## NbAuAl (space group P63/mmc)
HSE12 results
lowest zone-center optical phonon frequency (negative if imaginary): 67.19 cm-1

## Ga₄Ca₃Sr₂ (space group P2₁/c)
r2SCAN results
volume: 30 Å³ per atom

## Ti4TaIn (space group C2/m)
r2SCAN results
enthalpy of formation: -0.1 eV per atom

## InIr₂B₂ (space group Fddd)
r2SCAN results
average imaginary part of the interband relative permittivity (800–2500 nm): 14

## Pnma Ba3GeO(010) on Fm-3m CdO(100)
r²SCAN+rVV10 results
work of separation: 1.04 J/m2
shortest nearest-neighbor distance across the interface: 2.26 Å

## NiMoTi₂ (space group Cmmm)
MACE-MPA-0 (machine-learned potential) results
volume: 15 Å³ per atom

## Ag₂K₃CsAs₂ (space group Pm)
r²SCAN+rVV10 results
electron effective mass along b: 0.22 m₀
m_e* (18° from [100]): 0.50 m₀
effective electron mass at 18° to the ab-plane normal: 0.53 m₀

## SrCo₂P₂O₈ (space group P1̄)
r²SCAN+U results
rms vibrational amplitude of P in the a direction at 298 K: 0.080 Å
rms displacement of P along the b axis at 298 K: 0.085 Å
u_rms,∥c(P, 298 K): 0.082 Å
rms vibrational amplitude of O in the a direction at 298 K: 0.108 Å
rms displacement of O along the b axis at 298 K: 0.109 Å
u_rms,∥c(O, 298 K): 0.108 Å

## Al₂Si₄O₁₂ (space group P1̄), temperature: 300 K
r²SCAN+rVV10 results
50% thermal conductivity accumulation frequency at 100 nm grain size: 138 cm-1
90% thermal conductivity accumulation frequency at 100 nm grain size: 322 cm-1

## Ni3B (space group Cmcm), (100) surface, 6.8 Å film
r2SCAN results
work function φ: 4.8 eV

## Ba5Au2O8 (space group I4/mmm), electrons
r²SCAN + spin-orbit coupling results
Seebeck coefficient S at T = 600 K and doping concentration 1e+18 cm⁻³: -532 μV/K
Seebeck coefficient S at T = 600 K and doping concentration 1e+19 cm⁻³: -336 μV/K
Seebeck coefficient S at T = 600 K and doping concentration 1e+20 cm⁻³: -156 μV/K
Seebeck coefficient S at T = 600 K and doping concentration 1e+21 cm⁻³: -39 μV/K

## Nb4ZnGeC2 (space group P-6m2)
r2SCAN results
L*: 76
b* (CIELAB color): 5
CIELAB chroma C*: 5

## Pt₂MgSi₂ (space group C2/m)
HSE12 results
volume: 16 Å³ per atom

## BaLaAuTeSe2 (space group Cmcm), Y on Ba's site, in the growth that favours it most
r²SCAN+rVV10 with HSE06 band edges results
E_form at the VBM (q = +1): 0.68 eV
E_form at the VBM (q = 0): 2.12 eV
E_form at the VBM (q = -1): 3.05 eV

## Ca2Rh3Al (space group R-3m)
r2SCAN results
volume-normalised absorption cross-section of a small spherical particle in water over 400–700 nm: 20 μm²/μm³
volume-normalised absorption cross-section of a small spherical particle in water over 700–1350 nm: 5.1 μm²/μm³

## Mg₂SrBa₃Si₄O₁₄ (space group Cm), temperature: 600 K
r2SCAN results
frequency at 50% cumulative lattice thermal conductivity: 54 cm-1
frequency at 90% cumulative lattice thermal conductivity: 486 cm-1

## Sr2InF7 (space group P21/c), holes
HSE06 + spin-orbit coupling results
remark: The holes are so heavy that they may hop rather than move in bands, which the calculation assumes
maximum power factor divided by relaxation time at 600 K: 1.8 ×10¹⁰ W/(m K² s)
maximum power factor divided by relaxation time at 900 K: 2.2 ×10¹⁰ W/(m K² s)

## BaSF₆ (space group C2)
r2SCAN results
remark: signs depend on the cell's orientation
SHG coefficient d23: 2.36 pm/V
SHG coefficient d14: 1.84 pm/V
SHG coefficient d16: 0.98 pm/V
SHG coefficient d22: -0.79 pm/V

## m-HfO₂, S_O–Nᵢ center
r2SCAN results
remark: S_O–N_i(-1) can rearrange into a lower defect; S_O–N_i(-3) may not be converged; S_O–N_i can rearrange into a lower defect; a level of S_O–N_i may be missing
trap level E_t − E_v (-1/-3): 2.74 eV

## Ag₁₀Te₄SeS (space group C2)
r2SCAN results
near-Fermi-level density of states (DOS, window half-width ≈ 0.4 eV): 0.380 states/eV per atom

## Al₄Ga₂Sr (space group Cmmm)
r2SCAN results
remark: metallic, and in good metals electrons carry most of the heat
ratio of bulk to shear moduli (K/G): 2.44
longitudinal speed of sound: 4.84 km s⁻¹
transverse sound velocity: 2.49 km s⁻¹
Debye sound velocity v_D: 2.79 km s⁻¹
Debye temp.: 307 K
κ_min: 0.75 W/m-K

## IrGa₂CoO₈ (space group Cmmm)
r²SCAN+U results
d ln M/d ln V: 1.10

## AuLaSb₂(101) slab (space group P4/nmm), top layer Sb, then AuSb
r²SCAN+rVV10 results
Δz of surface Sb (positive away from the slab center): 0.11 Å

## AlGa₃N₃P (space group Pm), V_Ga⁰ (site 3 of 3), periodic cell with 32 atoms
r2SCAN results
M_tot per cell: 1 μ_B
maximum local spin moment: 0.280 μ_B

## WNbTaTi (space group F4̄3m)
r2SCAN results
unscreened Drude plasma frequency ħω_p: 5.44 eV
lowest plasmon energy ħω_pl: 14.44 eV
plasmonic figure of merit −ε′/ε″ at 633 nm: 0.00
solar absorptance α_s (opaque): 35 %
daylight transmission at 10 nm thickness: 28 %
average imaginary part of the interband relative permittivity (800–2500 nm): 38

## Li₁₂Na₃CsGe₄O₁₆ (space group I4/m)
r2SCAN results
Cs-site V_zz: -1.60 ×10²¹ V/m²
η of the EFG at Cs: 0.00
magnitude of C_Q(Cs): 0.132 MHz
maximum cesium nuclear quadrupole resonance (NQR) frequency: 0.028 MHz
Ge-site V_zz: 3.55 ×10²¹ V/m²
η of the EFG at Ge: 0.03

## RuMnAs₂P₂ (space group P2), (2+2) SL
r2SCAN results
magnetic moment per atom: 0.4 μB/atom

## L12 Pt₃Cr
PET-OMat (a learned potential that was trained on PBE), at its own relaxed structure and not DFT's results
volume: 15 Å³ per atom
expt.: volume 14.52 Å³/atom (diffraction)

## Bi3S5 (space group P21/m)
r²SCAN+rVV10 results
magnetic moment per atom: 0.0 μB/atom

## Ca₂Ba (space group Fd3̄m)
r2SCAN results
ω_p: 1.25 eV
RMS Fermi velocity: 1.76 ×10⁵ m/s
product of resistivity and mean free path: 60.8 ×10⁻¹⁶ Ω m²

## BaLaZnAmO5 (space group Fmmm)
r2SCAN results
energy above hull (E_hull): 22 meV atom⁻¹
E_coh per atom: 5.57 eV per atom
density: 8.20 g/cm3

## Zn₂YbP₂ (space group P3̄m1)
r2SCAN results
elastic stiffness c44: 46.20 GPa
ν_VRH: 0.241
polycrystalline longitudinal elastic wave velocity v_l: 4.683 km s⁻¹
transverse sound velocity v_t of the polycrystalline aggregate: 2.736 km s⁻¹
Debye temperature Θ_D from the average sound velocity: 341.9 K